r2SCAN meta-GGA predicts that the (10$\bar{1}$7) ordered MgSe$_{0.5}$S$_{0.5}$ surface (space group R$\bar{3}$m) (a half-occupied layer of Se termination above Mg) has a surface energy of 0.61 J/m2.
r2SCAN meta-GGA predicts that AlRh$_{2}$Y$_{2}$ (space group Immm) has a wavelength (dip in reflectance) of 500 nm and a reflectance (dip in reflectance) of 42 %.
HSE06 hybrid DFT gives an In atom occupying a Ga lattice site complexed with a Ca atom occupying a Ga lattice site in monoclinic Ga$_{2}$O$_{3}$ a transition level above valence band (+1/0) of 0.47 eV, a transition level below conduction band (+1/0) of 3.72 eV, a transition level above valence band (0/-1) of 0.78 eV and a transition level below conduction band (0/-1) of 3.41 eV.
When LiBr (Fm-3m) is measured, a = 5.49 Å (NaCl structure, x-ray diffraction). optB88-vdW gives rock-salt LiBr (space group Fm-3m) a lattice constant a of 5.471 Å.
r2SCAN meta-GGA gives Cu$_{4}$O$_{3}$ (space group I4$_{1}$/amd) an electron mass (in the ab plane) of 2.8 m_e and an electron mass (along c) of 4.7 m_e.
r2SCAN meta-GGA predicts that LaCa$_{3}$P$_{3}$ (space group P2$_{1}$3) has an electron Frohlich coupling of 1.54, an electron polaron binding of 55 meV, a hole Frohlich coupling of 0.858, a hole polaron binding of 30 meV, a hole polaron mass of 0.55 m_e and a mean longitudinal polar phonon of 35 meV.
r2SCAN meta-GGA predicts that Pt$_{5}$Ru (space group C2/m) has a magnetic moment of 0.00 μB/atom.
r2SCAN, from the optical spectrum predicts that Y$_{13}$Li$_{3}$O$_{10}$N$_{6}$ (space group R3m) has a plasma energy of the free electrons of 3.08 eV.
r2SCAN+rVV10 predicts that P-3m1 TiSe2(0001) on R-3c AlF3(0001) (remark: this method failed a lab check: work of separation) has a work of separation of 0.153 J/m².
r2SCAN+rVV10 gives the (103) Cu$_{2}$GeSb$_{2}$S$_{6}$ surface (space group I$\bar{4}$2m) (remark: perhaps lowered by a distortion) a surface energy of 0.48 J/m2.
r2SCAN meta-GGA predicts that Mg3Ag5Sn (space group P63/mcm) has a plasma frequency of 5.77 eV, a rms Fermi velocity of 9.58 ×10⁵ m/s, a resistivity times mean free path of 15.8 ×10⁻¹⁶ Ω m², a lowest plasma frequency of 5.24 eV, a highest plasma frequency of 6.70 eV and a resistivity times mean free path along best axis of 12.1 ×10⁻¹⁶ Ω m².
r2SCAN+U+rVV10 predicts that In$_{2}$MnCdCl$_{6}$ (space group R$\bar{3}$) has a mean field temperature of 12 K and a Curie Weiss temperature of -37 K.
r2SCAN+rVV10 predicts that tin tungstate (010) with a bismuth dioxide (100) overlayer has a work of separation of 2.23 J/m², a shortest distance across of 1.99 Å and an interface dipole of -0.08 eV.
When C10H6N4O4 (Fmmm) at ambient pressure is measured, the volume is 9.86 Å³/atom (293 K, diffraction). PET-MAD-S 1.6+D3(BJ) (machine-learned potential) predicts that C$_{10}$H$_{6}$N$_{4}$O$_{4}$ (space group Fmmm) (under an applied pressure of 0.5 GPa) has a volume of 9.3 Å³/atom.
r2SCAN meta-GGA gives RuY$_{3}$La (space group Cm) an elastic constant (C44) of 25.5 GPa, an elastic constant (C55) of 13.8 GPa, an elastic constant (C66) of 26.0 GPa, an elastic constant (C15) of -3.6 GPa, an elastic constant (C25) of -0.9 GPa and an elastic constant (C35) of 8.2 GPa.
r2SCAN+rVV10 gives a palladium ditelluride contact to 1L-GaS a unrelaxed work of separation of 0.224 J/m², a spacing of 3.56 Å, a work function of the contact of 4.79 eV and a change of vacuum level on adding the sheet of -0.138 eV.